{"formula": "ScCu5", "sg": "P6/mmm", "xc": "r2SCAN", "elastic stiffness constant C11 [GPa]": 199, "elastic stiffness constant C12 [GPa]": 94.0, "elastic stiffness constant C13 [GPa]": 95.7, "elastic stiffness constant C33 [GPa]": 237, "elastic stiffness constant C44 [GPa]": 50.1}
{"formula": "BaLaAgTe3", "sg": "P2_1/m", "xc": "r2SCAN+rVV10", "4d orbital population per Ag atom (occupied states)": 9.9, "barycentre of the filled part of the Ag 4d band referenced to the valence band edge Ev [eV]": -3.95, "5p orbital population per Ba atom (occupied states)": 6.0, "barycentre of the filled part of the Ba 5p band referenced to the valence band edge Ev [eV]": -13.28, "5d orbital population per La atom (occupied states)": 1.9, "4f orbital population per La atom (occupied states)": 0.2}
{"formula": "LuTa3O9", "sg": "Pnma", "xc": "r2SCAN", "me* [m_e]": 1.40}
{"formula": "Ni6RhPt5", "sg": "Immm", "xc": "r2SCAN", "net magnetic moment μ [Bohr magnetons per atom]": 0.68}
{"formula": "HfNbMoIr", "sg": "F-43m", "xc": "r2SCAN", "remark": "metallic, and in good metals electrons carry most of the heat", "K/G": 2.12, "longitudinal sound velocity vL [km/s]": 5.20, "transverse speed of sound [km/s]": 2.80, "Debye sound velocity vD [km/s]": 3.12, "Debye temp. [K]": 363, "amorphous limit of the lattice thermal conductivity [W m-1 K-1]": 0.91}
{"formula": "La8MgAl2", "sg": "Immm", "xc": "r2SCAN", "ρλ along the worst axis [×10⁻¹⁶ Ω m²]": 23.8}
{"formula": "ordered Zn0.9375Cd0.0625S0.625Te0.375", "sg": "P3m1", "case": "dopants far apart", "xc": "HSE06", "calculated largest gap near EF [eV]": 1.135, "calculated E_LUMO − E_HOMO [eV]": 1.135, "energy of the pair relative to the two isolated defects [eV]": -0.040}
{"formula": "Ca3(BO3)P", "sg": "P63/mmc", "xc": "r2SCAN", "specific heat cv at 298 K [J/g·K]": 0.718}
{"formula": "HoCrTeO6", "sg": "P-31c", "xc": "Boltzmann equation in r2SCAN+U", "coherence fraction κC/κL at room temperature (r2SCAN+U, BTE) [%]": 2.32, "mean phonon Γ/ω at room temperature (r2SCAN+U BTE) [%]": 0.76}
{"formula": "Ba2TiGe2O8(110) slab", "sg": "P4bm", "case": "GeO-terminated, with 2 O beneath, from the bulk band edges", "xc": "HSE06", "surface electron affinity (EA) [eV]": 1.96}
{"formula": "Cu2MgSnSe4", "sg": "P-42m", "xc": "r2SCAN", "u_rms of Se along c at 298 K [Å]": 0.105, "rms displacement of Se perpendicular to c at 298 K [Å]": 0.109}
{"formula": "Sb2S3", "sg": "C2/m", "xc": "HSE06", "calculated minimum direct band gap [eV]": 1.61, "calculated band gap with SOC [eV]": 1.56, "calculated direct gap Eg,dir with spin-orbit coupling included [eV]": 1.56, "observed": "Sb2S3 (Pnma): smallest direct gap = 1.72 eV (single crystal, optical absorption); Sb2S3 (orthorhombic stibnite, Pnma): band gap = 1.7 eV (single crystal, optical absorption)"}
{"formula": "Zr4N5", "sg": "C2/m", "xc": "r2SCAN", "plasma frequency ωp [eV]": 2.73, "rms Fermi velocity ⟨v_F²⟩^(1/2) [×10⁵ m/s]": 4.08, "bulk resistivity × electron mean free path [×10⁻¹⁶ Ω m²]": 31.2, "min. plasma freq. [eV]": 1.74, "largest principal value of ωp [eV]": 3.63, "resistivity–mean free path product along the best axis [×10⁻¹⁶ Ω m²]": 21.9}
{"formula": "Ti3N", "sg": "R-3c", "xc": "PBEsol", "elastic stiffness coefficient c33 [GPa]": 290.6, "elastic stiffness coefficient c44 [GPa]": 88.81, "polycrystalline Poisson's ratio ν (Hill average)": 0.281, "polycrystalline longitudinal sound velocity [km/s]": 7.598, "polycrystalline transverse sound velocity [km/s]": 4.190, "Debye temperature (elastic) [K]": 584.9}
{"formula": "ZnSe(110) [F-43m] on top of GdTaO4(001) [P2/c]", "xc": "r2SCAN+rVV10", "work of interfacial separation [J m⁻²]": 0.568, "minimum distance across the interface d_min [Å]": 1.96, "interface dipole Δ [eV]": 0.523}
{"formula": "CaBiOsO6", "sg": "P-31c", "xc": "HSE06", "max abs(m) in Os atomic spheres [Bohr magnetons]": 0.59}
{"formula": "Na2YScS4", "sg": "P-3m1", "xc": "PBEsol", "elastic stiffness coefficient c33 [GPa]": 87.22, "elastic stiffness coefficient c44 [GPa]": 17.93, "polycrystalline Poisson's ratio ν (Hill average)": 0.269, "polycrystalline longitudinal sound velocity [km/s]": 5.442, "polycrystalline transverse sound velocity [km/s]": 3.058, "Debye temperature (elastic) [K]": 366.6}
{"formula": "ScNi4In", "sg": "F-43m", "case": "(110) surface, no spin", "xc": "r2SCAN", "work function [eV]": 4.15}
{"formula": "Ca3In2Al", "sg": "Cmmm", "xc": "r2SCAN", "bulk modulus [GPa]": 39}
{"formula": "Sr3PoO6", "sg": "P21/c", "xc": "r2SCAN", "splitting of the top two valence bands [eV]": 0.00}
{"formula": "Zr2V3Ni", "sg": "R-3m", "xc": "r2SCAN", "ΔHf [eV per atom]": -0.12}
{"formula": "La2AsS", "sg": "R-3m", "xc": "r2SCAN+rVV10", "g(EF) [per eV per atom]": 0.36}
{"formula": "KSrNb2O6F", "sg": "Immm", "xc": "Boltzmann equation in the hybrid HSE06", "HSE06 BTE fraction of phonon thermal conductivity arising from intermode tunneling at room temperature [%]": 21.85, "lattice thermal conductivity anisotropy ratio κ_max/κ_min at room temperature (BTE, HSE06)": 3.55, "smallest eigenvalue of κ_lat (HSE06, phonon BTE, T = 300 K) [W m-1 K-1]": 1.11, "mean relative phonon linewidth at room temperature (BTE, HSE06) [%]": 4.54, "orientation-averaged phonon thermal conductivity at room temperature calculated with the HSE06 hybrid functional [W m-1 K-1]": 2.84}
{"formula": "In2Al3As4Bi", "sg": "R3m", "xc": "r2SCAN", "min. optical phonon freq. at Γ (imag. as negative) [cm-1]": 30.42, "directionally averaged lattice thermal conductivity κL at room temperature [W m-1 K-1]": 11.95, "lattice thermal conductivity perpendicular to the c axis at room temperature [W m-1 K-1]": 14.80, "isotropic average of the lattice thermal conductivity tensor at room temperature in the absence of isotopic disorder [W m-1 K-1]": 11.95}